The first ionization potential is 5.28 eV for Ra, 7.12 eV for Tc, 7.73 eV for Cu, 7.83 eV for Re, 6.15 eV for Gd, 5.67 eV for Eu, 10.49 eV for P and 7.55 eV for Ta.